{"compound": "NaSrInF6", "space_group": "P312", "system": "at 5 GPa", "method": "HSE06", "theoretical smallest direct gap [eV]": 8.065}
{"compound": "α-CF4", "space_group": "C2/c", "system": "at 1 GPa", "method": "LDA", "theoretical smallest direct gap [eV]": 11.02}
{"compound": "orthorhombic GeSi₅C₆", "space_group": "C222", "system": "cell parameters taken from SnSi₅C₆", "method": "HSE06", "theoretical smallest direct gap [eV]": 2.373}
{"compound": "C54 RuAl₂", "system": "+1.2% [010] uniaxial strain", "method": "sX-LDA", "theoretical smallest direct gap [eV]": 1.403}
{"compound": "monoclinic C₁₂H₈AgN₅O₃", "space_group": "C2", "method": "HSE06+D3(BJ)", "theoretical smallest direct gap [eV]": 3.330, "hole effective mass (harmonic mean over directions) [m_e]": 4.119}
{"compound": "tetragonal strontium titanium oxide", "space_group": "I4/mcm", "experimental value": "band gap 3.26 eV (perovskite, single crystal, 3 K, optical absorption)", "method": "PBE0", "theoretical smallest direct gap [eV]": 4.200}
{"compound": "monoclinic hafnium molybdate", "space_group": "C2/c", "system": "-2% equibiaxial strain in (001)", "method": "DD-r2SCANH+SOC", "theoretical smallest direct gap [eV]": 5.392}
{"compound": "orthorhombic ordered In₀.₇₅Ga₀.₂₅P", "space_group": "Amm2", "system": "+2.25% biaxial strain parallel to (001), zero out-of-plane strain", "experimental value": "In0.75Ga0.25P (P63mc): band gap 1.6 eV (nanostructure, 10 K, photoluminescence assigned to band-to-band emission)", "method": "HSE06@PBE", "theoretical smallest direct gap [eV]": 0.988}